Calculated properties

crystal; space group; system; functional; remark; result; expt.
(100)-oriented tetragonal RhIn2 surface; #123; top layer a half layer of In, then RhIn; r²SCAN; -; isotropic surface stress f (tensile positive) 2.0 N/m; -
monoclinic AmPO4; #14; -; r²SCAN; -; "mean net atomic charge of Am from Bader analysis 2.26 e; mean net atomic charge of P from Bader analysis 3.87 e; mean net atomic charge of O from Bader analysis -1.53 e"; -
(010)-oriented orthorhombic ScPd surface; #63; film 9.8 angstroms in thickness; r²SCAN; -; "average distance from each atom to its closest neighbor 2.728 angstrom; film thickness t from the outermost nuclear positions 7.385 angstrom; shortest nearest-neighbor distance 2.702 angstrom"; -
Ho2CuGe4O12; P-1; -; HSE06; 4f moments left out; largest magnitude of the magnetisation integrated over one Cu-centred atomic sphere 0.77 Bohr magnetons; -
hexagonal Ga(IO3)3; #173; -; r²SCAN; -; "rms atomic displacement of gallium per Cartesian direction at 298 K 0.089 angstrom; rms atomic displacement of iodine per Cartesian direction at 298 K 0.093 angstrom; rms atomic displacement of oxygen per Cartesian direction at 298 K 0.117 angstrom"; -
Fm-3m NiSi2(111) on Fm-3m Xe(111); -; -; r2SCAN+rVV10 with HSE06 band edges; this method failed a lab check: a barrier's change between two metals on one substrate; "n-type barrier height 3.36 eV; p-type barrier height 3.61 eV"; -
orthorhombic ScSBr; #59; -; r2SCAN+rVV10; -; "main component Vzz of the EFG tensor at Sc 0.45 ×10²¹ V/m²; asymmetry parameter of the electric field gradient at Sc 0.69; magnitude of the Sc quadrupole coupling constant 2.40 MHz; highest zero-field quadrupole resonance frequency of the Sc nuclei 0.488 MHz; main component Vzz of the EFG tensor at S 1.24 ×10²¹ V/m²; asymmetry parameter of the electric field gradient at S 0.59"; -
AgMgRhF6; P-31c; -; r²SCAN; -; "root-mean-square displacement of silver along the c axis at 298 K 0.106 angstrom; Ag RMS displacement ⊥ c at 298 K 0.128 angstrom; root-mean-square displacement of magnesium along the c axis at 298 K 0.134 angstrom; Mg RMS displacement ⊥ c at 298 K 0.098 angstrom; root-mean-square displacement of rhodium along the c axis at 298 K 0.114 angstrom; Rh RMS displacement ⊥ c at 298 K 0.090 angstrom"; -
film of cubic YH2(110) on orthorhombic BiNbO4(010); -; -; r2SCAN+rVV10; this method failed a lab check: work of separation; interface separation energy 1.83 J/m²; -
tetragonal Na4Be4AsP3; #107; -; PBEsol; -; "mean electronic dielectric constant ε∞ 7.750; polarization-averaged long-wavelength refractive index 2.784"; -
trigonal Y6MgSi2S14; #143; -; r²SCAN; -; "modulus of rigidity 37 GPa; elastic modulus 95 GPa"; -
film of hexagonal Ti2InN(0001) on hexagonal MoTe2(0001); -; -; r2SCAN+rVV10; -; "shortest interfacial contact distance 2.76 angstrom; interfacial dipole 0.52 eV"; -
tetragonal Ba8Y4CuW3O24; #139; -; r2SCAN+U; -; E_form -3.08 eV/atom; -
hexagonal La2NiSb2; #194; -; r2SCAN+rVV10; -; "plasma frequency 1.15 eV; root mean square (RMS) electron velocity on the Fermi surface 3.04 ×10⁵ m/s; ρλ 119 ×10⁻¹⁶ Ω m²; minimum plasma frequency 0.89 eV; maximum plasma frequency 1.25 eV; ρ × λ (best axis) 106 ×10⁻¹⁶ Ω m²"; -
triclinic Pd3Bi2MnO8; #2; -; PBEsol; -; "density of states within about 0.4 eV of the Fermi energy 0.219 states/eV per atom; spin polarization near EF -36.72 %; max. atomic spin moment ms 2.372 Bohr magnetons"; -
hexagonal Sc2SbP; #194; -; PBEsol; -; "density of states within about 0.2 eV of the Fermi energy 0.458 states/eV per atom; Hill-averaged shear modulus GH 36.93 GPa; Young's modulus (Voigt–Reuss–Hill average) 96.68 GPa; C11 107.2 GPa; C12 55.01 GPa; C13 82.07 GPa"; -
tetragonal ZrSiO4; #141; complex formed by P on the Si site and a Si monovacancy; HSE06; "the host may rearrange around P_Si–v_Si(+3); P_Si–v_Si(+3) has rearranged away from the named sites; P_Si–v_Si can rearrange into a lower defect; a lower state of P_Si–v_Si(+3) may be missing; shallow levels aren't counted"; highest thermodynamically stable charge state 3 e; -
NbCo2Cu; Immm; -; PET-OMat-S (machine-learned potential); -; volume per atom 12.6 Å³ per atom; -
tetragonal PtAg2In; #119; -; mBEEF; -; volume per atom 17.2 Å³ per atom; -
KCuHfF7; Cmcm; -; r2SCAN shifted to the HSE06 gap; -; "index of refraction along a at a wavelength of 589 nm 1.48; refractive index along the b axis at 589 nm 1.52; n (E ∥ c, λ = 589 nm) 1.51"; -
rhombohedral La2YFe9; #166; -; r²SCAN; -; volume per atom 16.4 Å³ per atom; -
SiS2; I4/mcm; on the lattice of SiSe2; TASK; -; hole effective mass mh* harmonically averaged over directions 2.337 m_e; -
tetragonal Y5Te4S; #139; -; r2SCAN+rVV10; -; "C_abs/V of a small sphere in water (400–700 nm) 23 μm²/μm³; C_abs/V of a small sphere in water (700–1350 nm) 12 μm²/μm³"; -
orthorhombic La3Bi2Te; #71; -; r²SCAN; -; polarization-dependent reflectance difference (555 nm) 1 points; -
orthorhombic Ca2CoPtN2; #47; -; MACE-MPA-0 (machine-learned potential); -; volume per atom 15.9 Å³ per atom; -
tetragonal Cs2SnIBr5; #107; -; HSE06; -; calculated energy band gap 1.79 eV; Cs2SnIBr5 (alloy, Fm-3m): band gap = 2.36 eV (film, optical absorption edge)
Tb2O2(CO3); Cmcm; -; r²SCAN; -; conduction-band effective mass 1.10 m_e; -
monoclinic KYCoBr6; #5; -; r2SCAN+U+rVV10 shifted to the HSE06 gap; -; "lowest photon energy with direct absorption coefficient α_dir ≥ 1 μm⁻¹ 4.06 eV; calculated onset–gap separation (E_onset − E_gap) 0.05 eV; lowest photon energy with direct absorption coefficient α_dir ≥ 10 μm⁻¹ 4.84 eV; direct absorption coefficient at 589 nm 0.00 per μm; photovoltaic efficiency limit of a 0.5 μm film from direct optical transitions 0.0 %"; -
orthorhombic Ta2Si; #62; -; r²SCAN; -; "modulus of rigidity 123 GPa; elastic modulus 312 GPa; Poisson's coefficient ν 0.26; ρ_calc 13.3 g/cc; bulk modulus 220 GPa; universal elastic anisotropy index 0.48"; Ta2Si (I4/mcm): density = 13.554 g/cm³ (X-ray)
α-As2Te3; #12; -; HSE06+D3; -; "C33 61.2 GPa; C44 56.6 GPa; C66 24.4 GPa"; -
triclinic C12H14N4O6; #2; -; r2SCAN+rVV10; -; energy offset between the first and second valence bands 0.45 eV; -
monoclinic MgCuZn; #6; -; PET-MAD-S 1.6 (machine-learned potential); doubtful; lowest optical phonon frequency at Γ (imaginary shown as negative) 39.62 cm^-1; -